compound  space group  system  theory  calculated band gap [eV]  lab value
Fe3GaNi4  No. 139  -  r2SCAN  0.00  -
LaRhS3  No. 62  -  G0W0 with spin-orbit coupling  1.38  -
wurtzstannite Cu2GeMnSe4  -  -  HSE06  1.32  band gap = 1.48 eV
Ba2NbO6Tl  No. 12  -  r2SCANh  3.43  -
AlAs4Ga2In  No. 25  -  WC  0.32  -
CeCsKS3  No. 15  -  r2SCAN+rVV10  1.30  -
TeCl  C2/m  -  HSE06  1.52  -
As2SSc3  No. 71  -  LDA (VWN)  0.00  -
CdMgO2  No. 160  P = 4 GPa  HSE06  2.21  -
AlGaN2  No. 26  -3% biaxial strain in (001), no Poisson relaxation  r2SCAN  3.89  -
cobalt(II) sulfide (CoS)  No. 12  -  HSE06  0.93  -
Pd7Pt  No. 225  -  HSE06  0.00  -
BiO6SbSc  No. 163  -  r2SCAN  0.00  -
FeN3Sr3  No. 176  -  HSE06  0.00  -
O9Ta2Zn4  No. 165  -  HSE06  4.77  -
Cu2VTeS3  Cm  +1.5% biaxial strain in the (001) plane  HISS+SOC  0.00  -